1. Sc₃AlC₄ (Immm): r2SCAN, harmonic, at constant volume harmonic heat capacity at 298 K by r2SCAN 143.2 J/(mol K)
2. K₃BaNb₄O₁₂ (Im-3m): r2SCAN, harmonic, at constant volume harmonic heat capacity at 298 K by r2SCAN 406 J/(mol K)
3. SrGa₂S₄ (Cccm): r2SCAN+rVV10, harmonic, at constant volume harmonic heat capacity at 298 K by r2SCAN 157.5 J/(mol K)
4. Sc₄SnS₂ (Cmcm): r2SCAN, harmonic, at constant volume harmonic heat capacity at 298 K by r2SCAN 158.2 J/(mol K)
5. antifluorite Mg₂Ge: r2SCAN, harmonic, at constant volume harmonic heat capacity at 298 K by r2SCAN 69.0 J/(mol K); vs expt.: heat capacity = 16.62 cal/(mol K) (298 K)
6. YAlO3 (Pnma): r2SCAN, harmonic, at constant volume harmonic heat capacity at 298 K by r2SCAN 90.0 J/(mol K); vs expt.: heat capacity = 91.3 J/(mol K) (298 K, quoted from Aggarwal et al.)
7. MnPtAsO6 (P-31c): r2SCAN, harmonic, at constant volume harmonic heat capacity at 298 K by r2SCAN 159.3 J/(mol K)
8. Rh₃CuAl₂ (P4/mmm), element: Al: r2SCAN, harmonic, at constant volume harmonic heat capacity at 298 K by r2SCAN 135.6 J/(mol K)
9. Ce₂AsO₂ (P-3m1): r2SCAN, harmonic, at constant volume harmonic heat capacity at 298 K by r2SCAN 113.0 J/(mol K)
10. Sr₃Ge₂Sb₄ (P2₁/c): r2SCAN, harmonic, at constant volume harmonic heat capacity at 298 K by r2SCAN 217.8 J/(mol K)
11. BaGeAs₂ (I-42d): r2SCAN+rVV10, harmonic, at constant volume harmonic heat capacity at 298 K by r2SCAN 95.2 J/(mol K)
12. Sc₃Ru₃GeSi₂ (P-62m), element: Ge: r2SCAN, harmonic, at constant volume harmonic heat capacity at 298 K by r2SCAN 201.6 J/(mol K)